Values from experiment

Experiment gives Gd2Mn3Cu9P7 (P-6, Z = 1, 173 K, diffraction) a cell volume V of 303 Å³.